Formula	Symmetry	Case	Method	Static k value	measured
ScMg3AlO6	R3m	-	DFT (r2SCAN)	10.2	-
CsHS	P21/m	-	DFT (r2SCAN)	6.5	-
Rb3RhH6	Fm-3m	uniaxially strained by -0.8% along [110]	DFT (PBEsol)	8.2	-
Ba2LiO2Br	R-3m	-	r2SCAN+D4	8.3	-
La2SF4	R-3m	-	DFT (r2SCAN)	16.2	-
MgZn2SSe2	Imm2	-	DFT (PBEsol)	8.9	-
SrAgF6	P-1	-	r2SCAN and HSE06	10.5	-
hexagonal La2O3	P-3m1	+1.5% uniaxial strain along [1-100], other dimensions held	DFT (PBEsol)	28.9	unstrained La2O3 (P-3m1): static permittivity = 30 (approximate value)
scheelite-type CaSeO4	-	-	DFT (r2SCAN)	9.6	-
NaCl	P63/mmc	-	DFT (r2SCAN)	4.1	NaCl (rocksalt, Fm-3m): static permittivity = 5.9 (at 1 kHz)
rock salt CaO	-	uniaxially strained by -1.6% along [110]	DFT (r2SCAN)	13.7	unstrained CaO (Fm-3m): static permittivity = 11.1 (infrared dielectric response)
NaIBr2	C2/m	-	DFT (r2SCAN)	7.9	-
AuO	P21/c	-	DFT (r2SCAN)	12.3	-
BaSrPdF6	Aea2	-	DFT (r2SCAN)	6.7	-
ordered Sn0.25Si0.75O2	C2	-	DFT (PBEsol)	4.8	-
CaMg2WO6	R3	-	DFT (r2SCAN)	14.4	-